DFT results

In the lab, VSr2O4 (I4/mmm) shows a heat capacity of 158 J/(mol K) (280.4 K, quoted from the authors' unpublished work). At the harmonic phonons (r2SCAN+U, with PBE+U's Born charges) level, α-VSr₂O₄ shows an average phonon frequency (r2SCAN+U) of 300 cm-1, a highest r2SCAN+U phonon frequency of 773 cm-1, a r2SCAN+U ZPE of 55.9 meV per atom and a r2SCAN+U harmonic constant-volume heat capacity at 298 K of 143.5 J/(mol K). According to DFT-PBEsol, PbFCl-type BaFCl (under 1.5 GPa) has a lowest optical phonon frequency at Γ (imaginary shown as negative) of 81.72 cm-1, a coefficient of linear expansion at 300 K averaged over the three principal axes of 18.42 ×10⁻⁶ K⁻¹, an in-plane (⊥ c) coefficient of linear thermal expansion at 300 K of 22.03 ×10⁻⁶ K⁻¹, a linear expansion coefficient α_∥c at 300 K of 11.20 ×10⁻⁶ K⁻¹, a macroscopic Grüneisen parameter at 300 K of 1.725 and a Cp (300 K) of 72.57 J/(mol K). According to DFT-PBEsol, ZnCdSe₂ (space group P3m1) has a lowest optical phonon frequency at Γ (imaginary shown as negative) of 39.12 cm-1, a coefficient of linear expansion at 300 K averaged over the three principal axes of 5.441 ×10⁻⁶ K⁻¹, an in-plane (⊥ c) coefficient of linear thermal expansion at 300 K of 6.177 ×10⁻⁶ K⁻¹, a linear expansion coefficient α_∥c at 300 K of 3.969 ×10⁻⁶ K⁻¹, a macroscopic Grüneisen parameter at 300 K of 0.585 and a Cp (300 K) of 95.84 J/(mol K). Experiment gives TiN (Fm-3m) a linear thermal expansion coefficient of 9.3 10⁻⁶/K (cubic), a heat capacity of 37.07 J/(mol K) (rock-salt, 298 K) and a standard entropy of 7.24 cal/(mol K) (298 K, nonstoichiometric compound). According to DFT-PBEsol, rock-salt TiN (space group Fm-3m) has a coefficient of linear expansion at 300 K averaged over the three principal axes of 6.521 ×10⁻⁶ K⁻¹, a macroscopic Grüneisen parameter at 300 K of 1.785, a Cp (300 K) of 37.22 J/(mol K) and an absolute entropy at 298.15 K of 29.38 J/(mol K).